According to DFT (r2SCAN), PuCuAsO (P4/nmm, No. 129) has a magnetization M of 1.1 μB per atom.
According to DFT (r2SCAN), FeRhPd (I4mm) has a magnetization M of 1.5 μB per atom.
According to DFT (r2SCAN), YNiOs (Imma, No. 74) (remark: the magnetic order is undecided) has a magnetization M of 0.1 μB per atom.
According to DFT (r2SCAN), VFe6Rh (P4/mmm) has a magnetization M of 1.9 μB per atom.
At the DFT (r2SCAN) level, CsCoIO6 (P312) shows a magnetization M of 0.0 μB per atom.
At the GAM level, SrMnSn (P4/nmm, No. 129) shows a magnetization M of 0.0 μB per atom.
According to DFT (r2SCAN), KPuP2S7 (P21/c, No. 14) has a magnetization M of 0.5 μB per atom.
At the DFT (r2SCAN) level, Fe2PdPtNi4B4 (Amm2, No. 38) shows a magnetization M of 0.5 μB per atom.
At the optB86b-vdW level, L10 FePt (P4/mmm, No. 123) (remark: in its own antiferromagnetic order) shows a magnetization M of 0.0 μB per atom. Experimentally, it has a net moment of 1.7 μB/atom.
According to hybrid DFT (HSE06), Sr3Tc2O7 (I4/mmm) has a magnetization M of 0.0 μB per atom.
At the DFT (r2SCAN) level, ScFe5 (F-43m, No. 216) shows a magnetization M of 1.9 μB per atom.
According to DFT (r2SCAN), Sc4Ti2C5 (C2/m, No. 12) has a magnetization M of 0.0 μB per atom.
According to r2SCAN+rVV10, BF3 (P41212, No. 92) has a magnetization M of 0.0 μB per atom.
At the DFT-PBEsol level, VCo2 (Immm) shows a magnetization M of 0.4 μB per atom.
At the hybrid DFT (HSE06) level, Ca2Co3P (R-3m, No. 166) shows a magnetization M of 0.4 μB per atom.
At the DFT (r2SCAN) level, Mn3NiS6 (R-3, No. 148) (remark: doubtful) shows a magnetization M of 0.9 μB per atom.